First-principles data

zinc-blende ZnSe (space group F-43m), -1% biaxial strain in the (111) plane by PBEsol (remark: without LO-TO splitting) -> highest zone-center phonon frequency 216 cm-1; vs measured: unstrained ZnSe (zincblende, F-43m): highest zone-centre phonon 207 cm⁻¹ (Raman scattering)
scandium oxide (Sc2O3) (space group R-3c), -1% axial strain in the [1-100] direction by PBEsol (remark: without LO-TO splitting) -> highest zone-center phonon frequency 642 cm-1; vs measured: unstrained Sc2O3 (Ia-3): highest zone-centre phonon 669 cm⁻¹ (powder, Raman)
cadmium telluride (CdTe), +1.5% biaxial strain parallel to (001) by PBEsol (remark: without LO-TO splitting) -> highest zone-center phonon frequency 141 cm-1; vs measured: unstrained CdTe (F-43m): highest zone-centre phonon 141 cm⁻¹ (Raman scattering)
cadmium mercury selenide (CdHgSe2) (space group P3m1) by PBEsol (remark: without LO-TO splitting) -> highest zone-center phonon frequency 181 cm-1
zinc blende SnSi, -4.5% biaxial strain parallel to (111) by GFN1-xTB (tight binding) (remark: without LO-TO splitting) -> highest zone-center phonon frequency 376 cm-1
intermetallic TiRh2In (space group Fm-3m) by PBEsol (remark: without LO-TO splitting) -> highest zone-center phonon frequency 205 cm-1
LiBaAs (space group P-6m2) by PBEsol (remark: without LO-TO splitting) -> highest zone-center phonon frequency 363 cm-1
hexagonal TiB2 by PBEsol (remark: without LO-TO splitting) -> highest zone-center phonon frequency 905 cm-1